DFT results

Sc6Ru7Al16 in Fm-3m was studied in DFT-r2SCAN, where its S_vib(50 K) equals 38 J/(mol K), its S_vib(100 K) equals 180 J/(mol K), its S_vib(200 K) equals 496 J/(mol K), its S_vib(298 K) equals 740 J/(mol K), its S_vib(600 K) equals 1212 J/(mol K) and its S_vib(1000 K) equals 1575 J/(mol K).

orthorhombic Zr-V-Co compound ZrVCo in Imma was studied in DFT-r2SCAN, where its E above hull equals 53 meV per atom, its energy of cohesion equals 5.19 eV/atom, its density of states at the Fermi level equals 0.85 per eV per atom, its γ_band equals 6.03 mJ/(mol K²) and its crystallographic density Dx equals 7.45 g/cm³.

Within PET-OMAD-S (machine-learned potential), orthorhombic ordered Sn₀.₁Si₀.₉ in Imm2 is found to have a wavenumber of the lowest-lying optical phonon at the Brillouin zone centre (negative if imaginary) of 65.58 cm^-1, a mean linear thermal expansivity at 300 K of 1.525 ppm/°C, a Grüneisen parameter at 300 K of 0.229, a heat capacity at 300 K under constant pressure of 20.62 J/(mol K) and an entropy at 298.15 K of 23.22 J/(mol K).

Within DFT-r2SCAN, Fr2TlF3 in Cmcm is found to have a S_vib(50 K) of 72.6 J/(mol K), a S_vib(100 K) of 145.8 J/(mol K), a S_vib(200 K) of 238.2 J/(mol K), a S_vib(298 K) of 295.2 J/(mol K), a S_vib(600 K) of 398.4 J/(mol K) and a S_vib(1000 K) of 474.6 J/(mol K).

tetragonal barium magnesium gold germanide BaMg₂AuGe in I4mm was studied in DFT-r2SCAN, where its E above hull equals 14 meV per atom, its energy of cohesion equals 3.17 eV/atom, its density of states at the Fermi level equals 0.39 per eV per atom, its γ_band equals 4.55 mJ/(mol K²), its crystallographic density Dx equals 6.08 g/cm³ and its ΔHf (incl. SOC) equals -0.624 eV/atom.

hexagonal Zr-Pd-Ni-Al compound ZrPdNiAl in P-6m2 was studied in PBEsol+DMFT, where its Sommerfeld coefficient equals 7.612 mJ/(mol K²).

Y6AgIn3 in P21/m was studied in DFT-r2SCAN, where its E above hull equals 85 meV per atom, its energy of cohesion equals 3.90 eV/atom, its density of states at the Fermi level equals 0.71 per eV per atom, its γ_band equals 16.8 mJ/(mol K²) and its crystallographic density Dx equals 5.99 g/cm³.

wurtzite MgS (starting prototype: wurtzite) was studied in PET-OMAD-S (machine-learned potential), where its wavenumber of the lowest-lying optical phonon at the Brillouin zone centre (negative if imaginary) equals 79.17 cm^-1, its mean linear thermal expansivity at 300 K equals 7.718 ppm/°C, its Grüneisen parameter at 300 K equals 0.782, its heat capacity at 300 K under constant pressure equals 44.32 J/(mol K) and its entropy at 298.15 K equals 53.60 J/(mol K). In the lab, MgS (Fm-3m) shows a heat capacity of 45.6 J/(mol K) (298 K). In the lab, MgS (cubic, Fm-3m) shows a linear thermal expansion coefficient of 14.6 10⁻⁶/K and a standard entropy of 50.3 J/(mol K) (298 K).

Within DFT-r2SCAN, monoclinic Ba-Pd-Au compound Ba₇Pd₄Au in Cm is found to have an E above hull of 40 meV per atom, an energy of cohesion of 3.36 eV/atom, a density of states at the Fermi level of 0.53 per eV per atom, a γ_band of 15.1 mJ/(mol K²), a crystallographic density Dx of 5.83 g/cm³ and a ΔHf (incl. SOC) of -0.510 eV/atom.

Within DFT-r2SCAN, tetragonal Ce-Pt-Cd compound Ce₂Pt₂Cd in P4/mbm is found to have an E above hull of 0.0 meV per atom, an energy of cohesion of 5.10 eV/atom, a density of states at the Fermi level of 1.17 per eV per atom, a γ_band of 13.75 mJ/(mol K²), a crystallographic density Dx of 11.03 g/cm³ and a ΔHf (incl. SOC) of -0.995 eV/atom.

monoclinic Ca-Cu-Sn compound Ca₂Cu₂Sn in C2/c was studied in DFT-r2SCAN, where its E above hull equals 69 meV per atom, its energy of cohesion equals 3.43 eV/atom, its density of states at the Fermi level equals 0.25 per eV per atom, its γ_band equals 2.90 mJ/(mol K²), its crystallographic density Dx equals 4.95 g/cm³ and its ΔHf (incl. SOC) equals -0.390 eV/atom.

Within PBEsol+DMFT, trigonal Mn-Fe-Co-Ni compound MnFeCoNi in P3m1 is found to have a Sommerfeld coefficient of 19.984 mJ/(mol K²).

Within DFT-r2SCAN, orthorhombic molybdenum germanide MoGe₂ in Pnma is found to have an E above hull of 0.0 meV per atom, an energy of cohesion of 4.61 eV/atom, a density of states at the Fermi level of 0.10 per eV per atom, a γ_band of 0.69 mJ/(mol K²) and a crystallographic density Dx of 8.50 g/cm³. In the lab, MoGe2 (β, MoSi2 type, I4/mmm) shows a density of 8.91 g/cm³ (calculated from X-ray cell).

Within DFT-r2SCAN, triclinic Fe-Al compound Fe₄Al₁₁ in P-1 is found to have an E above hull of 24 meV per atom, an energy of cohesion of 4.08 eV/atom, a density of states at the Fermi level of 0.19 per eV per atom, a γ_band of 6.8 mJ/(mol K²) and a crystallographic density Dx of 4.25 g/cm³.

Within DFT-r2SCAN, rhombohedral La-Y-Cu compound La₂YCu₉ in R-3m is found to have an E above hull of 67 meV per atom, an energy of cohesion of 4.05 eV/atom, a density of states at the Fermi level of 0.60 per eV per atom, a γ_band of 17.0 mJ/(mol K²) and a crystallographic density Dx of 7.95 g/cm³.

tetragonal Ta-Nb compound Ta₈Nb in I4/mmm was studied in DFT-r2SCAN, where its E above hull equals 8 meV per atom, its energy of cohesion equals 7.79 eV/atom, its density of states at the Fermi level equals 1.30 per eV per atom, its γ_band equals 27.54 mJ/(mol K²), its crystallographic density Dx equals 15.77 g/cm³ and its ΔHf (incl. SOC) equals -0.002 eV/atom.

trigonal W-Nb-Al compound WNbAl₁₀ in P312 was studied in PBEsol+DMFT, where its Sommerfeld coefficient equals 6.04 mJ/(mol K²).

NbSn in I4/mmm (-0.8% uniaxial strain along [001]) was studied in PBEsol+DMFT, where its Sommerfeld coefficient equals 4.256 mJ/(mol K²).

Within DFT-r2SCAN, orthorhombic Au-Zn-Ga compound Au₄Zn₂Ga in Cmcm is found to have an E above hull of 64 meV per atom, an energy of cohesion of 2.92 eV/atom, a density of states at the Fermi level of 0.27 per eV per atom, a γ_band of 4.55 mJ/(mol K²), a crystallographic density Dx of 13.98 g/cm³ and a ΔHf (incl. SOC) of -0.143 eV/atom.

Within a learned potential, harmonic, at constant volume, on a structure that the potential relaxed and DFT didn't, rhombohedral yttrium molybdenum oxide Y₂Mo₃O₁₂ in R-3c is found to have a harmonic vibrational heat capacity at T = 298 K using a machine-learning force field (MLFF) of 318 J/(mol K).

ZB InP was studied in PET-OMAD-S (machine-learned potential), where its mean linear thermal expansivity at 300 K equals 3.798 ppm/°C, its Grüneisen parameter at 300 K equals 0.493, its heat capacity at 300 K under constant pressure equals 45.28 J/(mol K) and its entropy at 298.15 K equals 64.36 J/(mol K). In experiments on it, the linear thermal expansion coefficient is 4.6 10⁻⁶/K (300 K), the Grüneisen parameter is 0.6 (high-temperature value, thermal expansion), the heat capacity is 45.44 J/(mol K) (cubic) and the standard entropy is 59.8 J/(mol K) (298 K).

Within DFT-r2SCAN, orthorhombic manganese nickel germanide MnNi₂Ge₃ in Cmmm is found to have an E above hull of 121 meV per atom, an energy of cohesion of 4.16 eV/atom, a density of states at the Fermi level of 0.53 per eV per atom, a γ_band of 7.50 mJ/(mol K²) and a crystallographic density Dx of 7.38 g/cm³.

Within r2SCAN+U+rVV10, NaMn3Cl8 in C2/m is found to have an E above hull of 20 meV per atom, a density of states at the Fermi level of 0.27 per eV per atom, a γ_band of 7.7 mJ/(mol K²) and a crystallographic density Dx of 2.83 g/cm³.

Within DFT-r2SCAN, orthorhombic ordered Hf₀.₁₂₅Zr₀.₈₇₅ in Immm is found to have an E above hull of 37 meV per atom, an energy of cohesion of 5.75 eV/atom, a density of states at the Fermi level of 1.01 per eV per atom, a γ_band of 2.39 mJ/(mol K²), a crystallographic density Dx of 7.34 g/cm³ and a ΔHf (incl. SOC) of 0.024 eV/atom.

LaMn2SiN in Cmcm was studied in PBEsol+DMFT (remark: not the ground state), where its Sommerfeld coefficient equals 49.435 mJ/(mol K²).

Within DFT-r2SCAN, tetragonal lanthanum tin arsenide La₅Sn₂As in I4/mcm is found to have an E above hull of 125 meV per atom, an energy of cohesion of 4.52 eV/atom, a density of states at the Fermi level of 0.82 per eV per atom, a γ_band of 15.44 mJ/(mol K²), a crystallographic density Dx of 6.65 g/cm³ and a ΔHf (incl. SOC) of -0.891 eV/atom.

CaTa4Se8 in R-3m was studied in DFT-r2SCAN, where its E above hull equals 105 meV per atom, its energy of cohesion equals 5.19 eV/atom, its density of states at the Fermi level equals 0.52 per eV per atom, its γ_band equals 15.9 mJ/(mol K²), its crystallographic density Dx equals 7.42 g/cm³ and its ΔHf (incl. SOC) equals -1.021 eV/atom.

Within DFT-r2SCAN, orthorhombic hafnium aluminum silicide Hf₂AlSi in Amm2 is found to have an E above hull of 51 meV per atom, an energy of cohesion of 5.91 eV/atom, a density of states at the Fermi level of 0.47 per eV per atom, a γ_band of 4.40 mJ/(mol K²), a crystallographic density Dx of 9.52 g/cm³ and a ΔHf (incl. SOC) of -0.669 eV/atom.

tetragonal Ce₄AsS₃ in I4/mmm was studied in DFT-r2SCAN, where its E above hull equals 0.0 meV per atom, its energy of cohesion equals 5.66 eV/atom, its density of states at the Fermi level equals 0.68 per eV per atom, its γ_band equals 12.80 mJ/(mol K²) and its crystallographic density Dx equals 5.96 g/cm³.

Within r2SCAN+rVV10, amorphous Hf44Zr38Y18 oxide (remark: a learned potential made the glass) is found to have a phonon entropy at 300 K of 2.39 k_B per atom and an E_ZPE of 66.3 meV per atom.

Within PBEsol+DMFT, the (100) facet of tetragonal lanthanum rhodium nickel silicide LaRhNiSi₂ in I-4m2 (4.1 Å thick film) is found to have a Sommerfeld coefficient of 9.810 mJ/(mol K²).

Within DFT-r2SCAN, cubic Mg-Ti-Pd-Au compound MgTiPdAu in F-43m is found to have an E above hull of 54 meV per atom, an energy of cohesion of 4.03 eV/atom, a density of states at the Fermi level of 0.76 per eV per atom, a γ_band of 7.16 mJ/(mol K²), a crystallographic density Dx of 9.52 g/cm³ and a ΔHf (incl. SOC) of -0.569 eV/atom.